DFT results

r2SCAN+rVV10 run on CaMn2Sb2 (P-3m1) finished: net magnetization = 0.00 μ_B/atom
AM05 run on hcp Y (P63/mmc), +1.5% biaxial strain in the (0001) plane finished: average volume per atom = 32.3 Å³/atom [measured: unstrained Y (P63/mmc): volume = 33.01 Å³/atom (diffraction)]
GGA-PBEsol run on Mg3Hg2In (Pmma) finished: average volume per atom = 21.0 Å³/atom
r2SCAN+rVV10 run on Ag1 Cd2 F6 Ta1 (P-31m, No. 162) finished: average volume per atom = 15.4 Å³/atom
CHGNet 0.3.0+D3(BJ) (machine-learned potential) run on Ta2Mo2O11 (R-3m), sheet, 1 layer finished: cleavage energy = 0.47 J/m²
r2SCAN with the coupling to phonons run on Sn2SbAs (R-3m) finished: linear specific heat coefficient at the r2SCAN level = 4.75 mJ/(mol K²)
GGA-PBEsol run on CaYSi2 (Amm2) finished: line resistivity at 8 nm linewidth and 300 K (square cross-section) = 21.4 μΩ cm
r2SCAN+rVV10 run on K1 Mg4 P3 (R-3m, No. 166) finished: ρ = 2.07 g/cm³, energy relative to competing phases = 27 meV atom⁻¹, E_coh per atom = 3.14 eV/atom
r²SCAN run on PtCdPb (F-43m) finished: ρ = 12.13 g/cm³, energy relative to competing phases = 6 meV atom⁻¹, density of states at the Fermi level = 0.36 per eV per atom
rigid-ion Morse (force field) run on cuprous oxide (Pn-3m, No. 224), +1% biaxial strain in the (001) plane, other dimensions held finished: energy difference ΔE with respect to the unstrained lattice = 1.715 meV atom⁻¹, avg. in-plane stress (+ = tension) = 2.059 GPa
GGA-PBEsol run on Ru2 Ta1 Ti1 (P4/mmm, No. 123) finished: lowest optical phonon frequency at Γ (imaginary shown as negative) = 125.6 cm^-1
GGA-PBE run on Fe1 Ni1(11-20) surface (R-3m, No. 166), 6.3 Å film finished: net magnetization = 1.76 μ_B/atom
r2SCAN+rVV10 run on Cl2 O4 Pa1 U1 (Cm, No. 8) finished: calculated direct band gap = 1.22 eV
r2SCAN+U+rVV10 run on Br4 Mn1 Zn1 (R-3m, No. 166) finished: ρ = 4.70 g/cm³, energy relative to competing phases = 25 meV atom⁻¹
r²SCAN run on Br1 Ge1 I1 (Pnma, No. 62) finished: ρ = 4.17 g/cm³, energy relative to competing phases = 28 meV atom⁻¹, E_coh per atom = 2.58 eV/atom
a learned potential, at 300 K with vibrations, on a structure that the potential relaxed and DFT didn't run on Pd3Al7 (Im-3m) finished: MLIP atomic volume at 300 K with phonon contributions = 16.59 Å³/atom
r2SCAN+SOC run on Au1 Ge1 La1 (P6_3mc, No. 186), +0.75% biaxial strain in the (0001) plane (remark: doubtful) finished: density of states within about 0.2 eV of the Fermi energy = 0.177 states/eV per atom
r²SCAN run on O4 Sn1 Ti1 (Cmm2, No. 35), temperature: 300 finished: phonon thermal conductivity κ_ph in the direction where it is highest, from the Boltzmann equation with r2SCAN at 300 K = 18.16 W/(m·K), minimum over directions of the lattice thermal conductivity κ_l at 300 K from r2SCAN Boltzmann transport = 9.05 W/(m·K), highest-to-lowest directional ratio of lattice thermal conductivity κ_l at 300 K obtained by solving the BTE with r2SCAN force constants = 2.01, r2SCAN-BTE orientationally averaged lattice thermal conductivity at 300 K in the isotopically pure limit = 13.80 W/(m·K), mean relative spectral width of the phonon modes at 300 K from Boltzmann transport theory at the r²SCAN level = 2.9 %, off-diagonal share of the lattice thermal conductivity at 300 K from r2SCAN Boltzmann transport = 3 %
GGA-PBE run on lead hexafluorozirconate (Cmcm, No. 63) finished: formation energy from the elements = -3.23 eV/atom
GGA-PBEsol run on Ca3 Cd1 O4 (Pm-3m, No. 221) finished: formation energy from the elements = -2.59 eV/atom
HSE run on RbBaAlF6 (F-43m) finished: calculated direct band gap = 9.91 eV
GGA-PBE run on Fe1 Te2 Ti5 (I4/mcm, No. 140) finished: net magnetization = 0.00 μ_B/atom
GGA-PBEsol run on O6 Ti1 Y3 (P-62m, No. 189), +1% biaxial strain in the (0001) plane finished: density of states within about 0.2 eV of the Fermi energy = 0.467 states/eV per atom, spin polarization near the Fermi level = 69.86 %, largest on-site spin moment = 0.504 μB, energy difference ΔE with respect to the unstrained lattice = 1.344 meV atom⁻¹, avg. in-plane stress (+ = tension) = 1.471 GPa
r²SCAN run on cubic lanthanum oxyfluoride (F-43m, No. 216) finished: net magnetization = 0.00 μ_B/atom